Simulation summary

We ran hybrid DFT (HSE06) on MgZn2O3 in P63mc and found that its calculated smallest direct gap is 3.139 eV. As measured, MgZn2O3 (alloy, P63mc) has a band gap of 3.99 eV (film, optical transmission). When PtFeHf$_2$Sb$_2$ (110) in I$\bar{4}$2d (10.9 Å slab) is calculated with hybrid DFT (HSE06), the calculated smallest direct gap is 0.537 eV. When Si$_2$H$_2$Cl$_4$ in P2$_1$/c (uniaxially strained by +1.5% along [001]) is calculated with LAK, the calculated smallest direct gap is 5.200 eV. We ran DFT (LDA) on ZrPb$_2$O$_4$ in I4/mmm (in the unit cell of Ba$_2$ZrO$_4$) and found that its calculated smallest direct gap is 1.731 eV. We ran rSCAN on Ti$_2$MgO$_5$ in Cmcm (in the unit cell of MgHf$_2$O$_5$) and found that its calculated smallest direct gap is 2.930 eV. Experimentally, unstrained Ti2MgO5 (pseudobrookite, Cmcm) has a band gap of 3.4 eV. We ran HSE06+D3 on C$_2$H$_5$N$_3$O$_3$ in Cc and found that its calculated smallest direct gap is 4.861 eV. When ordered MoS$_{0.5}$Se$_{1.5}$ in P3m1 ((0001) biaxial strain, ε = -3%) is calculated with DFT (LDA), the calculated smallest direct gap is 1.483 eV. When GaBaPO in P3m1 is calculated with ωB97X, the calculated smallest direct gap is 6.848 eV.